Computed values

NbVCAs [P-3m1, trigonal] by r²SCAN → absorption of a small sphere in water (400 to 700 nm) 14 μm²/μm³, absorption of a small sphere in water (700 to 1350 nm) 4.5 μm²/μm³
intermetallic La2Ga2Al [C2/m, monoclinic] by r²SCAN → plasma frequency 1.64 eV, rms Fermi velocity 2.37 ×10⁵ m/s, resistivity times mean free path 49.6 ×10⁻¹⁶ Ω m², lowest plasma frequency 1.37 eV, highest plasma frequency 1.90 eV, resistivity times mean free path along best axis 38.1 ×10⁻¹⁶ Ω m²
Y2MnPt3Al4 [P-4m2] by r²SCAN (remark: metallic, and in good metals electrons carry most of the heat) → bulk over shear modulus 3.30, longitudinal sound speed 4.51 km/s, transverse sound speed 2.10 km/s, mean sound speed 2.36 km/s, Debye temperature 266 K, minimum lattice thermal conductivity 0.70 W/(m K)
MnZrO3 (manganese zirconium oxide) [R3c, rhombohedral] by r²SCAN+U → largest atomic moment 4.17 μB, magnetisation 0.00 T, lead of parallel spins over the best other order -28 meV per magnetic atom
PbMgBr4 (lead magnesium bromide) [P2/m, monoclinic] by r²SCAN+rVV10 → electron mass within layers 0.51 m_e, electron density of states mass 1.7 m_e, effective density of conduction states at 300 K 5.8e+19 per cm³, distance to the next conduction band 0.58 eV, hole mass 1.0 m_e, hole mass within layers 0.80 m_e
Cu2Zn(PO4)(OH)3·2H2O [P21/c] by r²SCAN → energy above hull 8 meV/atom, cohesive energy 4.03 eV/atom, density 3.44 g/cm³
Hf2ZrTiN [P4/mmm] by r²SCAN → interband ε2 (0.5 eV) 55, interband ε2 (0.75 eV) 55, interband ε2 (1 eV) 34, interband ε2 (1.25 eV) 31, interband ε2 (1.5 eV) 24, interband ε2 (2 eV) 15
La2PtZn4Ge3 [P-4m2] by r²SCAN → volume 19 Å³ per atom
intermetallic CuAg6Sn2 [P-62m, hexagonal] by SG4 (remark: doubtful: the k-mesh, or the interpolation on it, may be too coarse) → density of states within about 0.2 eV of the Fermi level 0.246 states/eV per atom
intermetallic ScZrRhCu [F-43m, cubic] by HSE → bulk modulus 135 GPa
intermetallic CaFe2In3 [Cmcm, orthorhombic] by r²SCAN → largest spin moment within a sphere 2.81 μB, best other order less best altermagnet -294 meV per magnetic atom
intermetallic HfTi2Al [P4/mmm, tetragonal] by r²SCAN (remark: metallic, and in good metals electrons carry most of the heat) → bulk over shear modulus 1.63, longitudinal sound speed 5.22 km/s, transverse sound speed 3.03 km/s, mean sound speed 3.36 km/s, Debye temperature 383 K, minimum lattice thermal conductivity 0.92 W/(m K)
Li2AlIrO4 (lithium aluminum iridium oxide) [P2/m, monoclinic] by r²SCAN → shortest distance from O to its first shell of neighbours 1.883 Å, longest distance from O to its first shell of neighbours 2.289 Å
CdI2-type hafnium diselenide, +4.5% uniaxial strain along [1-100] by HSE06+D3 → computed smallest direct gap 1.913 eV, hole mass (harmonic mean over directions) 0.266 m_e, uniaxial stress, positive in tension 4.810 GPa [experiment: unstrained HfSe2 (1T, P-3m1): smallest direct gap = 2.02 eV (reflectivity)]
LaNb3O8 (lanthanum niobium oxide) [Amm2, orthorhombic] by r²SCAN, for the best-conducting or the mean polarisation → photon energy at which transitions between bands give an ε2 of 1 for the best-conducting or the mean polarisation 0.31 eV, energy of the lowest plasmon for the best-conducting or the mean polarisation 2.20 eV
AlGa3Te3Se [Cm, monoclinic], -1% biaxial strain in the (001) plane by rev-vdW-DF2 → volume 29 Å³ per atom
ordered Hf0.5Ti0.5O2 [P2_12_12, orthorhombic] by r²SCAN → lattice thermal conductivity along a at 300 K by the Boltzmann equation in r2SCAN 5.02 W/(m K), lattice thermal conductivity along b at 300 K by the Boltzmann equation in r2SCAN 6.32 W/(m K), lattice thermal conductivity along c at 300 K by the Boltzmann equation in r2SCAN 3.41 W/(m K), free path beyond which half of the heat is carried at 300 K by the Boltzmann equation in r2SCAN 33.3 nm, mean lattice thermal conductivity with one isotope of each element at 300 K by the Boltzmann equation in r2SCAN 4.93 W/(m K), share of the heat-carrying phonons' scattering that is by four-phonon collisions at 300 K by the Boltzmann equation in r2SCAN 7.5 %
Na2PuO3 (sodium plutonium oxide) [C2/c, monoclinic] by r²SCAN → magnetisation 0.56 T
Tb12P3Se10 [R3, rhombohedral], wavelength: 555, thickness: 200 by r²SCAN → redness a* 21, yellowness b* -18, chroma C* 27, share of sunlight that a flat surface absorbs 53 %, transmittance of daylight through a film 200 nm thick 9 %, width of the hyperbolic range of photon energy 0.00 eV
Hf5Rh6Pd [Immm] by r²SCAN → mean Bader charge (Hf) 1.70 e, mean Bader charge (Rh) -1.31 e, mean Bader charge (Pd) -0.63 e
CuMg4O5 (copper magnesium oxide) [C2/m, monoclinic] by r²SCAN → vibrational free energy (50 K) 70 meV/atom, vibrational free energy (100 K) 69 meV/atom, vibrational free energy (200 K) 64 meV/atom, vibrational free energy (298 K) 51 meV/atom, vibrational free energy (600 K) -22 meV/atom, vibrational free energy (1000 K) -176 meV/atom
Sc3MoC3 [Cmcm] by r²SCAN → resistivity times mean free path along worst axis 31.9 ×10⁻¹⁶ Ω m²
Ti3N2 [R-3c] by r²SCAN → adsorption energy of H by r2SCAN -1.20 eV
Li3FeAl2O6 (lithium iron aluminum oxide) [C2/m, monoclinic] by r²SCAN+U → mean Bader charge (Li) 0.90 e, mean Bader charge (Fe) 1.88 e, mean Bader charge (Al) 2.58 e, mean Bader charge (O) -1.62 e